Simulation summary

According to DFT (r2SCAN), Ag3YZn8 [#156] has a states at the Fermi level of 0.38 per eV per atom.
At the DFT-PBEsol level, SrO2 [I4/mmm] shows a static permittivity of 14.7.
At the revTPSS level, CRe2 [#194] shows a bulk modulus of 432 GPa. In experiments on CRe2 (P63/mmc), the bulk modulus is 375 GPa (single crystal, single-crystal XRD under compression).
At the DFT-PBEsol level, ordered AuGaTe0.25Se1.75 [#6] shows an energy of formation of -0.28 eV/atom.
According to hybrid DFT (HSE06), Ba2Bi2O2Te3 [#12] has a computed band gap of 1.70 eV.
At the PET-OMAD-S (machine-learned potential) level, GeTiY [#129] (cell parameters taken from YZrGe) shows a lowest optical phonon at the zone centre (negative if imaginary) of 89.50 cm⁻¹.
At the r2SCAN + SOC level, mobile electrons in BiSbTe [#62] (remark: The undoped crystal's own electrons and holes change the coefficient by 10 μV/K or more up to 10²⁰ per cm³ at 300 K, up to 10²⁰ at 600 K and up to 10²⁰ at 900 K, and the second set's often at heavier doping and lower temperature too. Those values hang on the overlap, and on giving electrons and holes the same relaxation time. r2SCAN can close a real gap. HSE06 gives these bands no gap) shows a Seebeck coefficient at 600 K (doping 1e+18 per cm³) of -22 μV/K, a Seebeck coefficient at 600 K (doping 1e+19 per cm³) of -25 μV/K, a Seebeck coefficient at 600 K (doping 1e+20 per cm³) of -58 μV/K and a Seebeck coefficient at 600 K (doping 1e+21 per cm³) of -70 μV/K.
At the SCAN level, Cu4HfIr [#216] shows a volume of 12.8 Å³/atom.
According to r2SCAN+rVV10, ILuO [#129] has a mean Bader basin volume (Lu) of 13.2 Å³, a mean Bader basin volume (O) of 12.2 Å³ and a mean Bader basin volume (I) of 42.3 Å³.
According to DD-r2SCANH with spin-orbit coupling, Sr2(O2)F2 [C2/m] has a computed band gap of 7.57 eV.
According to DFT (r2SCAN), Cu11As3 [Amm2] has an interband ε2 (3 eV) of 14 and an interband ε2 (5 eV) of 7.4.
According to r2SCAN+U, F6Mg2V [#136] (for T = 600 K) has a median free path (heat carriers) of 10 nm, a median speed (heat carriers) of 3.4 km/s and a median lifetime (heat carriers) of 2.6 ps.
At the DFT (r2SCAN) level, FeNi6Au [P4/mmm] shows an elastic constant (C11) of 277 GPa, an elastic constant (C12) of 172 GPa, an elastic constant (C13) of 163 GPa, an elastic constant (C33) of 280 GPa, an elastic constant (C44) of 114 GPa and an elastic constant (C66) of 134 GPa.
At the evGW@r2SCAN level, SrCaNCl [P-6m2] shows a computed smallest direct gap of 4.049 eV.
According to DFT (r2SCAN), Pd3Pt3Ag2 [C2/m] has a reflectance (450 nm) of 62 %, a reflectance (550 nm) of 67 %, a reflectance (633 nm) of 71 % and a reflectance (650 nm) of 71 %.
At the DFT (r2SCAN) level, ordered Ge0.5Si0.5B19As19 [#143] shows a free path beyond which half of the heat is carried at 300 K by the Boltzmann equation in r2SCAN of 425.9 nm and a share of the heat-carrying phonons' scattering that is by four-phonon collisions at 300 K by the Boltzmann equation in r2SCAN of 13.3 %.